r2SCAN+rVV10 predicts that cadmium on the indium site in cubic In₂Si₂O₇ in Fd3̄m (1 in every 8 substituted) has a total magnetic moment per cell of 1 μ_B and a maximum spin magnetic moment on a single atom of 0.104 μ_B.
DFT (r2SCAN) predicts that monoclinic CeGeOSe₂ in P2₁/m has an electric field gradient Vzz at Ge of -0.93 ×10²¹ V/m², an EFG asymmetry (Ge) of 0.08, an unsigned quadrupole coupling constant (QCC) of Ge of 4.39 MHz, a highest Ge NQR frequency of 0.732 MHz, an electric field gradient Vzz at O of 0.75 ×10²¹ V/m² and an EFG asymmetry (O) of 0.22.
DFT (r2SCAN) gives tetragonal MgHf₃Pd₁₂ in P4/mmm a ratio of absorption cross-section to particle volume for a small sphere suspended in water at wavelengths of 400 to 700 nm of 8.0 μm²/μm³ and a ratio of absorption cross-section to particle volume for a small sphere suspended in water at wavelengths of 700 to 1350 nm of 2.7 μm²/μm³.
DFT (r2SCAN) predicts that the (101̄1) surface plane of hexagonal Zr₅Pt₃ in P6₃/mcm (top layer ZrPt, then Zr and, on the other side, top layer Zr, then Pt) has a surface energy averaged over both terminations of 1.86 J/m2 and an isotropic part of the mean tensile surface stress of 1.4 N/m.
hybrid DFT (HSE06) predicts that hcp Pt in P63/mmc has a calculated band gap Eg of 0.00 eV. Experimentally, Pt (Fm-3m) has a band gap of 0 eV (a metal, no gap).
hybrid DFT (HSE06) gives Na2CdMoF8 in C2/m a calculated min. direct gap of 2.42 eV.
DFT (r2SCAN) predicts that monoclinic RuPS in P2₁ has an energy above hull (E_hull) of 47 meV per atom, a crystal binding energy relative to isolated atoms of 4.94 eV per atom and a mass per unit volume of 6.01 g/cc. In experiments on RuPS (arsenopyrite type, P21/c), the density is 6.04 g/cm³ (298 K, X-ray density).
AM05 predicts that trigonal NaAgTiF₆ in P312 has a calculated smallest direct gap of 2.457 eV.
r2SCAN+rVV10 predicts that trigonal Ba₂P in P3̄m1 has an atomic volume of 50.1 A^3/atom.
r2SCAN + SOC gives Rb2BaFeO4 in I-4 an orbital contribution to the O magnetic moment with spins oriented along [0 −0.02 1] of 0.003 μ_B.
r2SCAN+U+rVV10 gives orthorhombic LiMnVO₄ in Pnma a calculated min. direct gap of 2.19 eV.
PBEsol+D3(BJ) predicts that trigonal Sn₃SSe₃Te₂ in P3m1 (P3m1-type order, 12% pairs of dissimilar atoms) (remark: doubtful: it includes the strain energy of another functional's geometry) has a configurational energy relative to the ordered P3m1 structure containing 25% unlike pairs of -1.189 meV per atom.
DFT (r2SCAN) predicts that tetragonal Cu₃AsSe₄ in I4̄2m has an a-axis lattice constant of 5.566 angstrom, a unit-cell parameter c of 11.05 angstrom, a mass per unit volume of 5.638 g/cc, a mean distance to the closest neighbouring atom of 2.392 angstrom and an average bond length from Cu to its 4 closest atoms of 2.388 angstrom. In experiments on Cu3AsSe4 (I-42m), a = 5.57, c = 10.957 Å (tetragonal, sphalerite-like) and the density is 5.61 g/cm³.
DFT (r2SCAN) gives hexagonal Y₃IrPd₂In₃ in P6̄2m an imaginary part of the dielectric constant due to interband transitions at 0.5 eV of 63, an imaginary part of the dielectric constant due to interband transitions at 0.75 eV of 46, an imaginary part of the dielectric constant due to interband transitions at 1 eV of 36, an imaginary part of the dielectric constant due to interband transitions at 1.25 eV of 20, an imaginary part of the dielectric constant due to interband transitions at 1.5 eV of 15 and an imaginary part of the dielectric constant due to interband transitions at 2 eV of 13.
DFT (r2SCAN) predicts that tetragonal TiIrPdGa in I4̄m2 has a reflectance at 450 nm of 55 %, a reflectance at 550 nm of 51 %, a reflectance at 633 nm of 51 % and a reflectance at 650 nm of 51 %.
MS2 predicts that monoclinic PbCd₃TeSSe₂ in Cm has an electron effective mass m* of 0.32 m₀.
DFT (r2SCAN) predicts that orthorhombic BaPd in Pnma has a reflectance at 450 nm of 42 %, a reflectance at 550 nm of 41 %, a reflectance at 633 nm of 41 % and a reflectance at 650 nm of 41 %.
DFT (r2SCAN) predicts that Mg6RhGa2 in P-62m has a wavelength at the reflectance minimum of 420 nm and a reflectivity at the bottom of the spectral dip of 66 %.
r2SCAN+U+rVV10 predicts that triclinic KVI₄ in P1̄ has an energy above hull (E_hull) of 63 meV per atom, a mass per unit volume of 4.36 g/cc and a ΔHf (incl. SOC) of -0.882 eV per atom.
DFT (r2SCAN) predicts that the (101) surface plane of tetragonal SrNiGe₃ in I4mm (top layer a half-occupied layer of Sr, then Ge and Ge) has a workfunction of 2.67 eV.
DFT (r2SCAN) predicts that magnesium on the scandium site (next to 4 Ag, 3 Ga and 1 Zn) in rhombohedral Sc₄Ag₂ZnGa in R3̄m (1 in every 16 substituted) has an electronic density of states near the Fermi level (within about 0.4 eV) of 0.705 states/eV per atom.
DFT (r2SCAN) gives Na2C2O4N8·3H2O in C2 an atomic volume of 10.3 A^3/atom. In the lab, Na2C2O4N8·3H2O (C2) shows a volume of 10.41 Å³/atom (153 K, diffraction).
DFT (r2SCAN) predicts that NaYW2O8 in I-4 (on the lattice of NaBiW2O8) has a calculated smallest direct gap of 4.360 eV.
DFT (r2SCAN) gives tetragonal Hf₃Ru₂Ag in P4/mmm an imaginary part of the dielectric constant due to interband transitions at 0.5 eV of 31, an imaginary part of the dielectric constant due to interband transitions at 0.75 eV of 26, an imaginary part of the dielectric constant due to interband transitions at 1 eV of 35, an imaginary part of the dielectric constant due to interband transitions at 1.25 eV of 32, an imaginary part of the dielectric constant due to interband transitions at 1.5 eV of 24 and an imaginary part of the dielectric constant due to interband transitions at 2 eV of 19.